Calculated properties

With PBEsol+DMFT, we obtain for the Sc-Rh-Pt compound Sc₃Rh₂Pt (P4/mmm, No. 123) a linear specific heat coefficient γ of 8.478 mJ/(mol K²).
Calculations on Ti3Cu2Zn (P4/mmm) with r2SCAN yield a convex hull distance ΔE_hull of 50 meV/atom, a cohesive energy of 4.02 eV per atom, a DOS at E_F of 0.40 per eV per atom, a bare electronic specific heat coefficient γ of 5.64 mJ/(mol K²) and a density of 6.31 g/cm^3.
Calculations on a (100) surface slab of nickel sulfide NiS₂ (approximately 9 Å thick, with O on the outermost S sites) with PBEsol+DMFT yield a linear specific heat coefficient γ of 10.431 mJ/(mol K²).
Calculations on NiSi₂P₃ (Cc, No. 9) with PBEsol+DMFT yield a linear specific heat coefficient γ of 7.620 mJ/(mol K²).
With r2SCAN, we obtain for the gadolinium oxide Gd₂O₃ (R-3c, No. 167) a constant-volume heat capacity at 50 K of 21.5 J/(mol K), a constant-volume heat capacity at 100 K of 50.5 J/(mol K), a constant-volume heat capacity at 200 K of 88.5 J/(mol K), a constant-volume heat capacity at 298 K of 105.0 J/(mol K), a constant-volume heat capacity at 600 K of 119.0 J/(mol K) and a constant-volume heat capacity at 1000 K of 122.5 J/(mol K). In experiments on Gd2O3 (cubic, Ia-3), the heat capacity is 25.22 cal/(mol K) (298 K).
Calculations on the Hf-Zn compound HfZn₂₂ (Fd-3m, No. 227) with r2SCAN yield a convex hull distance ΔE_hull of 2 meV/atom, a cohesive energy of 1.74 eV per atom, a DOS at E_F of 0.15 per eV per atom, a bare electronic specific heat coefficient γ of 8.3 mJ/(mol K²), a density of 8.01 g/cm^3 and a formation energy per atom including spin-orbit coupling of -0.057 eV per atom.
With r2SCAN+U+rVV10, we obtain for the rubidium chromium tin bromide Rb₂CrSnBr₆ (I4/mmm, No. 139) a convex hull distance ΔE_hull of 54 meV/atom, a DOS at E_F of 0.14 per eV per atom, a bare electronic specific heat coefficient γ of 3.4 mJ/(mol K²), a density of 4.10 g/cm^3 and a formation energy per atom including spin-orbit coupling of -1.309 eV per atom.
Calculations on the silver manganese tin selenide Ag₂MnSnSe₄ (Pmn2₁, No. 31) with r2SCAN+rVV10 yield a phonon entropy S_ph(50 K) of 76.0 J/(mol K), a phonon entropy S_ph(100 K) of 157.6 J/(mol K), a phonon entropy S_ph(200 K) of 273.6 J/(mol K), a phonon entropy S_ph(298 K) of 348.8 J/(mol K), a phonon entropy S_ph(600 K) of 485.6 J/(mol K) and a phonon entropy S_ph(1000 K) of 586.4 J/(mol K).
Calculations on the La-Ir-In compound La₂IrIn (P4/mmm, No. 123) with r2SCAN yield a convex hull distance ΔE_hull of 107 meV/atom, a cohesive energy of 4.99 eV per atom, a DOS at E_F of 0.65 per eV per atom, a bare electronic specific heat coefficient γ of 6.16 mJ/(mol K²), a density of 8.92 g/cm^3 and a formation energy per atom including spin-orbit coupling of -0.632 eV per atom.
With PBEsol+DMFT, we obtain for L12 TaCo₃ a linear specific heat coefficient γ of 11.304 mJ/(mol K²).
With PBEsol+DMFT, we obtain for the Mn-Ga compound MnGa₄ (Im-3m, No. 229) (remark: not the ground state) a linear specific heat coefficient γ of 18.960 mJ/(mol K²). As measured, it has a Sommerfeld coefficient of 9.15 mJ/(mol K²) (at low temperatures, by relaxation calorimetry, on several crystals glued together).
With r2SCAN+rVV10, we obtain for the cesium silver iodide Cs₂AgI₃ (Pnma, No. 62) a phonon entropy S_ph(50 K) of 100.8 J/(mol K), a phonon entropy S_ph(100 K) of 190.2 J/(mol K), a phonon entropy S_ph(200 K) of 289.2 J/(mol K), a phonon entropy S_ph(298 K) of 348.6 J/(mol K), a phonon entropy S_ph(600 K) of 452.4 J/(mol K) and a phonon entropy S_ph(1000 K) of 529.2 J/(mol K).